DFT results

Crystal, Space group, System, Theory, Volume [Å³/atom], experiment
MgHg5SeTe5, P3m1, -0.75% uniaxial strain along [1-100], PBEsol, 33, -
NiTi2V2N3, P21/m, -, r2SCAN, 10, -
TiCoCuS4, "Imma, No. 74", -, r2SCAN, 17, -
SrGeSSe, "P4/mmm, No. 123", -, PBEsol, 25, -
SnCr2Nb6, "Imm2, No. 44", -, PET-OMat-S (machine-learned potential), 17, -
PtFeZr2As2, "I-42d, No. 122", -, HSE06, 18, -
Al8AcBa3, "Pmma, No. 51", -, r2SCAN, 27, -
PaRb2I5F, "I4mm, No. 107", -, r2SCAN+rVV10, 43, -
Pt3Cs2Se4, "Fmmm, No. 69", -, r2SCAN+rVV10, 28, -
CdAg2GeTe3S, "P1, No. 1", "P1 ordering, 50% unlike pairs", r2SCAN, 30, -
PuKF4, "P4/mmm, No. 123", -, r2SCAN, 17, -
Ir2RbAs2, "I4/mmm, No. 139", -, HSE06, 23, -
CdHgSnSiBi4, I-4, -, r2SCAN, 36, -
SiC2N4, "Pn-3m, No. 224", -, WC, 22, -
Ti2TlC, P63/mmc, -, r2SCAN, 15, -
ZrKS2, "R-3m, No. 166", -, LDA, 21, -
OsAl2, Pnma, -, PBEsol, 14, -
K3P7, "P41, No. 76", -, r2SCAN+rVV10, 28, -
MoSSe, "Pm, No. 6", -, rev-vdW-DF2, 19, -
Sn3In8Tl4Te19, "C2, No. 5", -, r2SCAN+rVV10, 36, -
Sc4Pd3, R-3m, -, r2SCAN, 20, -
InPdRuMg, "F-43m, No. 216", -, r2SCAN-L, 16, -
half-Heusler NiYSb, -, -0.8% equibiaxial strain in (001), PBEsol, 20, unstrained NiYSb (F-43m): volume = 20.96 Å³/atom (diffraction)
L12 Ni3Ge, Pm-3m, -, r2SCAN, 11, -
SnF2, C2/m, -, r2SCAN+rVV10, 15, SnF2 (P212121): volume = 18.11 Å³/atom (diffraction)
Sn2Hf2C3O, "R-3m, No. 166", pressure: 15 GPa, PET-OMAD-S (machine-learned potential), 12, -
ScCr2Co, P4mm, -, r2SCAN, 14, -
SnMgLi2Se4, "Pmn21, No. 31", -, r2SCAN+rVV10, 25, -
Mg5TiO10B2, "Pmc21, No. 26", -, r2SCAN, 10, -
Te2Se, P2/c, -, r2SCAN, 36, -
Gd2S3-type Sc2O3, Pnma, -, r2SCAN, 10, Sc2O3 (Ia-3): volume = 11.92 Å³/atom (diffraction)
CrAlF6, "R-3, No. 148", -, r2SCAN+U, 11, -